Task: estimate the r²SCAN result for orthorhombic Gd2HfS5 in Pnma.
Answer: ratio of bulk to shear moduli (K/G) 1.84, speed of sound (longitudinal) 4.83 km/s, transverse sound velocity 2.71 km/s, vm 3.02 km/s, characteristic Debye temperature Θ 328 K and glass limit of κ_lat 0.76 W m⁻¹ K⁻¹

Task: estimate the r2SCAN+rVV10 result for C4H12F3FeN2O4S in P-1.
Answer: ratio of bulk to shear moduli (K/G) 1.97, speed of sound (longitudinal) 4.79 km/s, transverse sound velocity 2.64 km/s, vm 2.94 km/s, characteristic Debye temperature Θ 433 K and glass limit of κ_lat 1.4 W m⁻¹ K⁻¹

Q: What does r²SCAN give for cubic CoNiCuAl in F-43m (remark: metallic, and in good metals electrons carry most of the heat)?
A: The ratio of bulk to shear moduli (K/G) is 2.21, the speed of sound (longitudinal) is 5.90 km/s, the transverse sound velocity is 3.13 km/s, the vm is 3.50 km/s, the characteristic Debye temperature Θ is 462 K and the glass limit of κ_lat is 1.3 W m⁻¹ K⁻¹.

Q: What does r²SCAN give for cubic YScRhZn in F-43m (remark: metallic, and in good metals electrons carry most of the heat)?
A: The ratio of bulk to shear moduli (K/G) is 3.63, the speed of sound (longitudinal) is 4.56 km/s, the transverse sound velocity is 2.05 km/s, the vm is 2.31 km/s, the characteristic Debye temperature Θ is 256 K and the glass limit of κ_lat is 0.67 W m⁻¹ K⁻¹.

Task: estimate the r²SCAN result for tetragonal Mo2B in I4/mcm (remark: metallic, and in good metals electrons carry most of the heat).
Answer: ratio of bulk to shear moduli (K/G) 1.94, speed of sound (longitudinal) 7.46 km/s, transverse sound velocity 4.12 km/s, vm 4.59 km/s, characteristic Debye temperature Θ 595 K and glass limit of κ_lat 1.7 W m⁻¹ K⁻¹
Experimentally, it has a Debye temperature of 478 K (calorimetric, low-temperature specific heat).

Q: What does r2SCAN+rVV10 give for tetragonal LiZnPSe4 in I-4?
A: The ratio of bulk to shear moduli (K/G) is 2.15, the speed of sound (longitudinal) is 3.42 km/s, the transverse sound velocity is 1.84 km/s, the vm is 2.05 km/s, the characteristic Debye temperature Θ is 211 K and the glass limit of κ_lat is 0.47 W m⁻¹ K⁻¹.

Task: estimate the r2SCAN+rVV10 result for orthorhombic CsGaCl4 in Pnma.
Answer: ratio of bulk to shear moduli (K/G) 3.22, speed of sound (longitudinal) 2.49 km/s, transverse sound velocity 1.17 km/s, vm 1.32 km/s, characteristic Debye temperature Θ 124 K and glass limit of κ_lat 0.27 W m⁻¹ K⁻¹

Task: estimate the r2SCAN+U result for Mg2FeNbO6 in R3.
Answer: ratio of bulk to shear moduli (K/G) 2.04, speed of sound (longitudinal) 7.85 km/s, transverse sound velocity 4.27 km/s, vm 4.77 km/s, characteristic Debye temperature Θ 646 K and glass limit of κ_lat 1.9 W m⁻¹ K⁻¹

Q: What does r2SCAN+rVV10 give for monoclinic InAsTe3 in P21/m?
A: The ratio of bulk to shear moduli (K/G) is 1.86, the speed of sound (longitudinal) is 2.93 km/s, the transverse sound velocity is 1.64 km/s, the vm is 1.83 km/s, the characteristic Debye temperature Θ is 175 K and the glass limit of κ_lat is 0.36 W m⁻¹ K⁻¹.

Q: What does r²SCAN give for V4WMo4 in I4/mmm (remark: metallic, and in good metals electrons carry most of the heat)?
A: The ratio of bulk to shear moduli (K/G) is 3.09, the speed of sound (longitudinal) is 5.98 km/s, the transverse sound velocity is 2.84 km/s, the vm is 3.20 km/s, the characteristic Debye temperature Θ is 391 K and the glass limit of κ_lat is 1.1 W m⁻¹ K⁻¹.

Q: What does r²SCAN give for tetragonal Y4HfRh5 in P4/mmm (remark: metallic, and in good metals electrons carry most of the heat)?
A: The ratio of bulk to shear moduli (K/G) is 3.51, the speed of sound (longitudinal) is 4.44 km/s, the transverse sound velocity is 2.01 km/s, the vm is 2.27 km/s, the characteristic Debye temperature Θ is 252 K and the glass limit of κ_lat is 0.65 W m⁻¹ K⁻¹.

Task: estimate the r²SCAN result for CaAl2SiO6 in Cc.
Answer: ratio of bulk to shear moduli (K/G) 1.64, speed of sound (longitudinal) 8.79 km/s, transverse sound velocity 5.10 km/s, vm 5.66 km/s, characteristic Debye temperature Θ 768 K and glass limit of κ_lat 2.2 W m⁻¹ K⁻¹
Experiment gives CaAl2SiO6 (alloy, C2/c) a Debye temperature of 820 K (calorimetric, T^3 law applied to the lowest-temperature adiabatic heat capacities).

Q: What does r2SCAN+rVV10 give for orthorhombic Cs2KInSb2 in Ibam?
A: The ratio of bulk to shear moduli (K/G) is 2.08, the speed of sound (longitudinal) is 2.40 km/s, the transverse sound velocity is 1.30 km/s, the vm is 1.45 km/s, the characteristic Debye temperature Θ is 124 K and the glass limit of κ_lat is 0.23 W m⁻¹ K⁻¹.

Q: What does r2SCAN+U give for AgCuFeF6 in C2/c?
A: The ratio of bulk to shear moduli (K/G) is 3.08, the speed of sound (longitudinal) is 3.88 km/s, the transverse sound velocity is 1.85 km/s, the vm is 2.08 km/s, the characteristic Debye temperature Θ is 258 K and the glass limit of κ_lat is 0.73 W m⁻¹ K⁻¹.

Q: What does r2SCAN+rVV10 give for triclinic C12H12N10NiO4S2 in P-1?
A: The ratio of bulk to shear moduli (K/G) is 2.61, the speed of sound (longitudinal) is 3.81 km/s, the transverse sound velocity is 1.92 km/s, the vm is 2.15 km/s, the characteristic Debye temperature Θ is 289 K and the glass limit of κ_lat is 0.87 W m⁻¹ K⁻¹.

Task: estimate the r²SCAN result for orthorhombic Er2Ni3Si5 in Ibam (remark: metallic, and in good metals electrons carry most of the heat).
Answer: ratio of bulk to shear moduli (K/G) 1.78, speed of sound (longitudinal) 5.92 km/s, transverse sound velocity 3.35 km/s, vm 3.73 km/s, characteristic Debye temperature Θ 454 K and glass limit of κ_lat 1.2 W m⁻¹ K⁻¹

Task: estimate the r²SCAN result for monoclinic Ca2Fe2As2N in C2/m.
Answer: ratio of bulk to shear moduli (K/G) 1.76, speed of sound (longitudinal) 5.08 km/s, transverse sound velocity 2.89 km/s, vm 3.21 km/s, characteristic Debye temperature Θ 367 K and glass limit of κ_lat 0.89 W m⁻¹ K⁻¹

Q: What does r²SCAN give for tetragonal Co5ZnGa4 in P4/mmm (remark: metallic, and in good metals electrons carry most of the heat)?
A: The ratio of bulk to shear moduli (K/G) is 1.68, the speed of sound (longitudinal) is 5.62 km/s, the transverse sound velocity is 3.24 km/s, the vm is 3.59 km/s, the characteristic Debye temperature Θ is 471 K and the glass limit of κ_lat is 1.3 W m⁻¹ K⁻¹.

Task: estimate the r²SCAN result for HfAgAu4 in C2/m (remark: metallic, and in good metals electrons carry most of the heat).
Answer: ratio of bulk to shear moduli (K/G) 4.85, speed of sound (longitudinal) 3.28 km/s, transverse sound velocity 1.32 km/s, vm 1.49 km/s, characteristic Debye temperature Θ 170 K and glass limit of κ_lat 0.48 W m⁻¹ K⁻¹

Task: estimate the r²SCAN result for tetragonal YPt2CuAl in I-4m2 (remark: metallic, and in good metals electrons carry most of the heat).
Answer: ratio of bulk to shear moduli (K/G) 4.46, speed of sound (longitudinal) 4.08 km/s, transverse sound velocity 1.69 km/s, vm 1.92 km/s, characteristic Debye temperature Θ 219 K and glass limit of κ_lat 0.61 W m⁻¹ K⁻¹

Q: What does r²SCAN give for orthorhombic CoNi5Al6 in Cmmm (remark: metallic, and in good metals electrons carry most of the heat)?
A: The ratio of bulk to shear moduli (K/G) is 1.88, the speed of sound (longitudinal) is 7.00 km/s, the transverse sound velocity is 3.91 km/s, the vm is 4.35 km/s, the characteristic Debye temperature Θ is 570 K and the glass limit of κ_lat is 1.6 W m⁻¹ K⁻¹.

Task: estimate the r²SCAN result for tetragonal Ru5InSi4 in P4/mmm (remark: metallic, and in good metals electrons carry most of the heat).
Answer: ratio of bulk to shear moduli (K/G) 2.65, speed of sound (longitudinal) 6.23 km/s, transverse sound velocity 3.12 km/s, vm 3.50 km/s, characteristic Debye temperature Θ 441 K and glass limit of κ_lat 1.2 W m⁻¹ K⁻¹

Q: What does r²SCAN give for Rh2CoGa in P4/mmm (remark: metallic, and in good metals electrons carry most of the heat)?
A: The ratio of bulk to shear moduli (K/G) is 2.51, the speed of sound (longitudinal) is 5.62 km/s, the transverse sound velocity is 2.87 km/s, the vm is 3.21 km/s, the characteristic Debye temperature Θ is 404 K and the glass limit of κ_lat is 1.1 W m⁻¹ K⁻¹.

Q: What does r²SCAN give for Ba2In5Ge3 in P-4m2 (remark: metallic, and in good metals electrons carry most of the heat)?
A: The ratio of bulk to shear moduli (K/G) is 2.66, the speed of sound (longitudinal) is 3.25 km/s, the transverse sound velocity is 1.63 km/s, the vm is 1.83 km/s, the characteristic Debye temperature Θ is 179 K and the glass limit of κ_lat is 0.39 W m⁻¹ K⁻¹.